According to r²SCAN, silica (space group I-4, tetragonal) has an atomic volume of 16 Å³ per atom. In the lab, SiO2 (P3121) shows a volume of 12.56 Å³/atom (diffraction).